Simulation summary

CeU3Pu2N6 (C2/m) / DFT (r2SCAN) / calculated band-gap energy: 0.0 eV
Ca$_5$Ga$_6$O$_{14}$ (Cmc2$_1$) / GW (G0W0@r2SCAN) / calculated band-gap energy: 5.8 eV
In4AuAs5 (Imm2) / rev-vdW-DF2 / calculated band-gap energy: 0.0 eV
Mg6Sb2N (Fm-3m) / DFT (r2SCAN) / calculated band-gap energy: 0.0 eV
CaYPS (R3m) / hybrid DFT (HSE06) / calculated band-gap energy: 1.2 eV
Mn3Si (Pm-3n), at 4 GPa / HISS / calculated band-gap energy: 0.0 eV; vs experiment: Mn3Si (Fm-3m) at ambient pressure: band gap = 0 eV (a metal, no gap)
MgCd$_4$Te$_5$ (Imm2) / DFT (LDA) / calculated band-gap energy: 0.7 eV
YSbS (P4/nmm) / DFT (r2SCAN) / calculated band-gap energy: 0.0 eV
Si8BC6N (P21/m) / hybrid DFT (HSE06) / calculated band-gap energy: 0.6 eV
CsAgF$_6$ (R$\bar{3}$m), external pressure of 1.5 GPa / hybrid DFT (HSE06) / calculated band-gap energy: 3.6 eV
LaAgMo$_2$O$_8$ (I$\bar{4}$), under biaxial strain of -1.5% in the (001) plane / DD-RSH-CAM / calculated band-gap energy: 5.4 eV
TmNiGe$_3$ (Cmmm) / DFT (r2SCAN) (remark: 4f levels left out) / calculated band-gap energy: 0.0 eV